matlockite-type BaFCl (at 1.5 GPa) was studied in DFT (PBEsol) (remark: without LO-TO splitting), where its highest optical phonon frequency at Γ equals 293 cm⁻¹.

Pd2TeCl2 (space group Ibam) was studied in r²SCAN+rVV10 (remark: without LO-TO splitting), where its highest optical phonon frequency at Γ equals 316 cm⁻¹.

Within revPBE, Ge3C (space group P-4m2) (remark: without LO-TO splitting) is found to have a highest optical phonon frequency at Γ of 534 cm⁻¹.

antifluorite magnesium stannide (space group Fm-3m) (+3% biaxial strain in the (001) plane, other dimensions held) was studied in r2SCAN meta-GGA (remark: without LO-TO splitting), where its highest optical phonon frequency at Γ equals 218 cm⁻¹. As measured, unstrained Mg2Sn (antifluorite, Fm-3m) has a highest zone-centre phonon of 221 cm⁻¹ (ceramic, 300 K, Raman spectroscopy).

half-Heusler SnCoTa (space group F-43m) was studied in PET-OMat-S (machine-learned potential) (remark: without LO-TO splitting), where its highest optical phonon frequency at Γ equals 246 cm⁻¹.

Within PET-MAD-S 1.6 (machine-learned potential), scandium iridium silicide (ScIrSi3) (space group I4mm) (remark: without LO-TO splitting) is found to have a highest optical phonon frequency at Γ of 478 cm⁻¹.

ordered Sc0.75Al0.25N (space group Cmmm) (-1.6% biaxial strain in the (001) plane) was studied in DFT (PBEsol) (remark: without LO-TO splitting), where its highest optical phonon frequency at Γ equals 713 cm⁻¹.

lutetium oxychloride (space group P4/nmm) was studied in r2SCAN meta-GGA (remark: without LO-TO splitting), where its highest optical phonon frequency at Γ equals 591 cm⁻¹.

Within DFT (PBEsol), barium magnesium antimonide (BaMg2Sb2) (space group P-3m1) (remark: without LO-TO splitting) is found to have a highest optical phonon frequency at Γ of 237 cm⁻¹.

Within r²SCAN+rVV10, NaGe3P3 (space group Pmc21) (remark: without LO-TO splitting) is found to have a highest optical phonon frequency at Γ of 403 cm⁻¹.

Within DFT (PBEsol), ScInN2 (space group P4/mmm) (remark: without LO-TO splitting) is found to have a highest optical phonon frequency at Γ of 507 cm⁻¹.

Within HSE06 hybrid DFT, lithium thallium indium fluoride (LiTl2InF6) (space group Fm-3m) (remark: without LO-TO splitting) is found to have a highest optical phonon frequency at Γ of 479 cm⁻¹.

Within DFT (PBEsol), CaF2 (space group Fm-3m) (remark: without LO-TO splitting) is found to have a highest optical phonon frequency at Γ of 320 cm⁻¹. In experiments on it, the highest zone-centre phonon is 323 cm⁻¹ (fluorite, single crystal, 300 K, Raman spectroscopy).

Within r²SCAN+rVV10, TlSeCN (space group Pbcm) (remark: without LO-TO splitting) is found to have a highest optical phonon frequency at Γ of 2062 cm⁻¹.

sodium aluminate (space group I-42d) was studied in r2SCAN meta-GGA (remark: without LO-TO splitting), where its highest optical phonon frequency at Γ equals 811 cm⁻¹.

Within DFT (PBEsol), NaH (space group Fm-3m) (at 12 GPa) (remark: without LO-TO splitting) is found to have a highest optical phonon frequency at Γ of 831 cm⁻¹. As measured, NaH (Fm-3m) at ambient pressure has a highest zone-centre phonon of 500.3 cm⁻¹ (powder, zone-centre TO phonon).

Within r²SCAN+rVV10, magnesium boron nitride (space group P4/mmm) (remark: without LO-TO splitting) is found to have a highest optical phonon frequency at Γ of 1776 cm⁻¹.

Within PET-OMat-S (machine-learned potential), titanium aluminum nitride (TiAlN2) (space group P3m1) (remark: without LO-TO splitting) is found to have a highest optical phonon frequency at Γ of 728 cm⁻¹.

Within DFT (PBE), B2 TiRu (space group Pm-3m) (+0.5% biaxial strain in the (001) plane) (remark: without LO-TO splitting) is found to have a highest optical phonon frequency at Γ of 214 cm⁻¹.

hexagonal La2O2S (space group P-3m1) (at 16 GPa) was studied in PET-OMAD-S (machine-learned potential) (remark: without LO-TO splitting), where its highest optical phonon frequency at Γ equals 398 cm⁻¹.

Within DFT (PBEsol), the Nb-Zn compound NbZn2 (space group Fd-3m) (remark: without LO-TO splitting) is found to have a highest optical phonon frequency at Γ of 337 cm⁻¹.

Within r²SCAN+rVV10, AlRbSi2Te6 (space group P1) (remark: without LO-TO splitting) is found to have a highest optical phonon frequency at Γ of 381 cm⁻¹.

Within DFT (PBEsol), the Ta-Mo compound TaMo2 (space group P-3m1) (remark: without LO-TO splitting) is found to have a highest optical phonon frequency at Γ of 232 cm⁻¹.

sodium zinc chloride (Na7Zn3Cl13) (space group P63) was studied in r2SCAN meta-GGA (remark: without LO-TO splitting), where its highest optical phonon frequency at Γ equals 320 cm⁻¹.